DFT results

With r2SCAN+rVV10, we obtain for orthorhombic SnBeCl4 (Pmn2_1, No. 31) an average volume per atom of 25.3 Å³ per atom.
With r2SCAN, we obtain for cubic Ag7Ni (Fm-3m, No. 225) an average volume per atom of 16.4 Å³ per atom.
With PET-OMAD-S+D3(BJ) (machine-learned potential), we obtain for rhombohedral TiMgN2 (R-3m, No. 166) (at 4.5 gigapascals) an average volume per atom of 9.2 Å³ per atom.
Calculations on cubic InRh4Ca (F-43m, No. 216) with r2SCAN yield an average volume per atom of 16.9 Å³ per atom.
With r2SCAN+rVV10, we obtain for orthorhombic GeAsSe (Pnna, No. 52) an average volume per atom of 25.7 Å³ per atom. As measured, it has a volume of 24.94 Å³/atom (diffraction).
With r2SCAN, we obtain for tetragonal Ti2Er2O5S2 (I4/mmm, No. 139) an average volume per atom of 14.6 Å³ per atom.
With r2SCAN, we obtain for Sr3Ir4Ga2 (C2/m) an average volume per atom of 22.7 Å³ per atom.
Calculations on orthorhombic Mn3Sr4O10 (Cmce, No. 64) with r2SCAN+U yield an average volume per atom of 12.6 Å³ per atom. When Mn3Sr4O10 (Cmce) is measured, the volume is 12.58 Å³/atom (293 K, diffraction).
With PBEsol, we obtain for triclinic AlGaMgSeSTe2 (P1, No. 1) an average volume per atom of 27.5 Å³ per atom.
Calculations on trigonal In2PtRh3La2 (P3m1, No. 156) with r2SCAN yield an average volume per atom of 21.2 Å³ per atom.
With rMS-RPBEl, we obtain for trigonal GeSi5C5Sn (P3m1, No. 156) (at 10 gigapascals) an average volume per atom of 12.0 Å³ per atom.
Calculations on monoclinic PdY (P2_1/m, No. 11) with PBEsol (remark: doubtful: it relaxed to a cell whose proportions differ from the given one's by over 8%) yield an average volume per atom of 21.6 Å³ per atom.
Calculations on FrSH (I4/m) with r2SCAN+rVV10 yield an average volume per atom of 26.7 Å³ per atom.
With r2SCAN, we obtain for cubic OsRuV2 (Fm-3m, No. 225) an average volume per atom of 13.6 Å³ per atom.
With r2SCAN, we obtain for Hf6In2S (Fm-3m) an average volume per atom of 21.5 Å³ per atom.
Calculations on tetragonal Ga2GeS (I-42d, No. 122) with r2SCAN yield an average volume per atom of 22.1 Å³ per atom.
Calculations on cubic Re6Eu4O19 (I23, No. 197) with r2SCAN yield an average volume per atom of 12.8 Å³ per atom.
Calculations on tetragonal AlAuTa2 (P4/mmm, No. 123) with MACE-MPA-0 (machine-learned potential) yield an average volume per atom of 17.0 Å³ per atom.
Calculations on rhombohedral MgPdSrBa (R3m, No. 160) with r2SCAN+SOC yield an average volume per atom of 38.5 Å³ per atom.
Calculations on BiScTe3 (P2/c) with r2SCAN+rVV10 yield an average volume per atom of 32.8 Å³ per atom.
With r2SCAN+rVV10, we obtain for monoclinic C15H17N3O5 (P2_1, No. 4) an average volume per atom of 9.0 Å³ per atom.
Calculations on Mg2Fe2Se5 (C2/m) with r2SCAN+rVV10 yield an average volume per atom of 20.8 Å³ per atom.
Calculations on Ba5Nb4O15 (P-3m1) with PBEsol yield an average volume per atom of 14.1 Å³ per atom. Measurements on it find a volume of 14.28 Å³/atom (298 K, diffraction).
With r2SCAN, we obtain for monoclinic Ga2In2Au5 (C2/m, No. 12) an average volume per atom of 21.4 Å³ per atom.